DFT results

P21/c clinopyroxene LiScSi$_2$O$_6$ was studied in r2SCAN meta-GGA, where its volume equals 11.0 Å³/atom. Experiment gives LiScSi2O6 (C2/c) a volume of 11.02 Å³/atom (diffraction).

MoHg$_2$P$_2$S$_2$ in P3m1, no. 156 was studied in r2SCAN+rVV10, where its volume equals 20.9 Å³/atom.